DFT results

Task: estimate the r2SCAN meta-GGA result for MoRhRuW in No. 99 (3 + 3 superlattice).
Answer: density 13.70 g/cm³, mean distance to the nearest neighbour 2.737 Å, lattice constant a 2.751 Å, lattice constant c 23.26 Å, mean distance from Rh to its 12 nearest neighbours 2.753 Å and mean distance from Ru to its 12 nearest neighbours 2.742 Å

Q: What does r²SCAN+rVV10 give for Sr2MgRh in R3m?
A: The layer thickness between outermost nuclei is 4.01 Å, the layer strain when freed is 0.6 %, the layer spacing in the crystal is 7.94 Å and the shortest contact between layers is 4.61 Å.

Task: estimate the r2SCAN meta-GGA result for N4ScTi5 in No. 12.
Answer: mean Bader basin volume (Sc) 8.2 Å³, mean Bader basin volume (Ti) 12.1 Å³ and mean Bader basin volume (N) 12.0 Å³

Q: What does HSE06 hybrid DFT give for β-NNbO?
A: The calculated least direct gap is 2.88 eV and the calculated band gap with spin-orbit coupling is 2.76 eV.
As measured, NNbO (P21/c) has a band gap of 2.1 eV (film).

Task: estimate the r²SCAN + SOC result for electrons in Ba2GeO4 in P21/c.
Answer: highest power factor over relaxation time (300 K) 2.6 ×10¹⁰ W/(m K² s), highest power factor over relaxation time (600 K) 7.2 ×10¹⁰ W/(m K² s) and highest power factor over relaxation time (900 K) 13 ×10¹⁰ W/(m K² s)

Q: What does r²SCAN+rVV10 give for amorphous La–Y–Al–O–N (24.4 at.% La, 10.9 at.% Y, 10 at.% Al, 28.5 at.% O and 26.3 at.% N) (remark: a learned potential made the glass; this method failed its lab check; its conductivities tend to be low)?
A: The Allen-Feldman thermal conductivity at 300 K is 0.705 W/(m K) and the thermal diffusivity at 300 K is 0.349 mm²/s.

Task: estimate the r2SCAN meta-GGA result for Ga5InP2Sb4 in No. 156 (+1.5% biaxial strain in the (0001) plane).
Answer: lattice constant a 4.275 Å, lattice constant c 20.88 Å, density 5.088 g/cm³, mean distance to the nearest neighbour 2.555 Å, shortest distance from P to its first shell of neighbours 2.377 Å and longest distance from P to its first shell of neighbours 2.561 Å

Q: What does r2SCAN meta-GGA give for Rb3Ca(AsO4)2 in C2/m?
A: The effective density of valence states at 300 K is 3.5e+20 per cm³, the distance to the next valence band of its spin is 0.01 eV and the distance to the valence top of the other spin is 0.02 eV.